DFT results

We ran r²SCAN+rVV10 on KCuSeBr6 in C2 and found that its field gradient Vzz (K) is 0.95 ×10²¹ V/m², its field gradient's asymmetry (K) is 0.62, its quadrupole coupling size (K) is 1.39 MHz, its highest NQR line (K) is 0.737 MHz, its field gradient Vzz (Cu) is 3.36 ×10²¹ V/m² and its field gradient's asymmetry (Cu) is 0.40.
We ran r²SCAN on As2BaCu4Sb in P4/mmm and found that its field gradient Vzz (Ba) is -1.96 ×10²¹ V/m², its field gradient's asymmetry (Ba) is 0.00, its quadrupole coupling size (Ba) is 11.2 MHz, its highest NQR line (Ba) is 5.59 MHz, its field gradient Vzz (Cu) is -3.34 ×10²¹ V/m² and its field gradient's asymmetry (Cu) is 0.25.
We ran r²SCAN on BaAlSi in P63/mmc and found that its field gradient Vzz (Al) is 0.61 ×10²¹ V/m², its field gradient's asymmetry (Al) is 0.00, its quadrupole coupling size (Al) is 2.17 MHz, its highest NQR line (Al) is 0.651 MHz and its field gradient Vzz (Si) is 0.02 ×10²¹ V/m².
As measured, H3LaO3 (P63/m) has a quadrupole coupling of 22 MHz (for La, for ¹³⁹La, by nuclear magnetic resonance, on a powder). We ran r²SCAN on hexagonal H3LaO3 in P6_3/m and found that its field gradient Vzz (La) is -5.17 ×10²¹ V/m², its field gradient's asymmetry (La) is 0.00, its quadrupole coupling size (La) is 25.8 MHz, its highest NQR line (La) is 5.52 MHz, its field gradient Vzz (O) is 13.1 ×10²¹ V/m² and its field gradient's asymmetry (O) is 0.05.
When the Sr-La-Ir compound SrLa8Ir5 in C2/m is calculated with r²SCAN, the field gradient Vzz (Sr) is 1.69 ×10²¹ V/m², the field gradient's asymmetry (Sr) is 1, the quadrupole coupling size (Sr) is 12.4 MHz and the highest NQR line (Sr) is 1.89 MHz.
When BaBiGePt2 in P2_1/m is calculated with r²SCAN, the field gradient Vzz (Ba) is 3.47 ×10²¹ V/m², the field gradient's asymmetry (Ba) is 0.57, the quadrupole coupling size (Ba) is 19.8 MHz, the highest NQR line (Ba) is 10.4 MHz, the field gradient Vzz (Ge) is 6.92 ×10²¹ V/m² and the field gradient's asymmetry (Ge) is 0.96.
We ran r²SCAN on CaY2SnO6 (calcium yttrium tin oxide) in R-3 and found that its field gradient Vzz (Ca) is 2.56 ×10²¹ V/m², its field gradient's asymmetry (Ca) is 0.00, its quadrupole coupling size (Ca) is 2.52 MHz, its highest NQR line (Ca) is 0.541 MHz, its field gradient Vzz (Y) is 13.5 ×10²¹ V/m² and its field gradient's asymmetry (Y) is 0.00.
We ran r²SCAN on LaYIr4Si4 (lanthanum yttrium iridium silicide) in P4/mmm and found that its field gradient Vzz (La) is -8.36 ×10²¹ V/m², its field gradient's asymmetry (La) is 0.00, its quadrupole coupling size (La) is 41.6 MHz, its highest NQR line (La) is 8.92 MHz, its field gradient Vzz (Y) is -3.65 ×10²¹ V/m² and its field gradient's asymmetry (Y) is 0.00.
When the Rh-Ir-Al compound Rh6IrAl in P4/mmm is calculated with r²SCAN, the field gradient Vzz (Al) is -0.22 ×10²¹ V/m², the field gradient's asymmetry (Al) is 0.00, the quadrupole coupling size (Al) is 0.784 MHz and the highest NQR line (Al) is 0.235 MHz.
We ran r²SCAN on Mo2Mn4Al3C3 (molybdenum manganese aluminum carbide) in C2/c and found that its field gradient Vzz (Mo) is 5.40 ×10²¹ V/m², its field gradient's asymmetry (Mo) is 0.13, its quadrupole coupling size (Mo) is 2.87 MHz and its highest NQR line (Mo) is 0.859 MHz.
We ran r²SCAN on AsCu2PSi2Zr2 in P4mm and found that its field gradient Vzz (Cu) is 1.54 ×10²¹ V/m², its field gradient's asymmetry (Cu) is 0.69, its quadrupole coupling size (Cu) is 8.17 MHz, its highest NQR line (Cu) is 4.40 MHz, its field gradient Vzz (Si) is -5.24 ×10²¹ V/m² and its field gradient's asymmetry (Si) is 0.01.
When the Y-Mg-In compound Y4Mg3In in R-3m is calculated with r²SCAN, the field gradient Vzz (In) is -0.63 ×10²¹ V/m², the field gradient's asymmetry (In) is 0.00, the quadrupole coupling size (In) is 11.8 MHz and the highest NQR line (In) is 1.97 MHz.
When BaSrGe (barium strontium germanide) in Pnma is calculated with r²SCAN, the field gradient Vzz (Ba) is 5.89 ×10²¹ V/m², the field gradient's asymmetry (Ba) is 0.53, the quadrupole coupling size (Ba) is 33.6 MHz, the highest NQR line (Ba) is 17.6 MHz, the field gradient Vzz (Sr) is 1.79 ×10²¹ V/m² and the field gradient's asymmetry (Sr) is 0.21.
When RaYbAgSe3 (radium ytterbium silver selenide) in Cmcm is calculated with r²SCAN+rVV10, the field gradient Vzz (Ag) is -2.62 ×10²¹ V/m², the field gradient's asymmetry (Ag) is 0.32, the field gradient Vzz (Ra) is 5.01 ×10²¹ V/m² and the field gradient's asymmetry (Ra) is 0.29.
When Sr2VWO6 (strontium vanadium tungsten oxide) in C2/m is calculated with r²SCAN+U, the field gradient Vzz (Sr) is -1.90 ×10²¹ V/m², the field gradient's asymmetry (Sr) is 0.68, the quadrupole coupling size (Sr) is 14.0 MHz, the highest NQR line (Sr) is 2.24 MHz, the field gradient Vzz (V) is -5.95 ×10²¹ V/m² and the field gradient's asymmetry (V) is 0.30.
We ran r²SCAN+rVV10 on Mo2S3Se in P3m1 and found that its field gradient Vzz (Se) is -10.4 ×10²¹ V/m² and its field gradient's asymmetry (Se) is 0.00.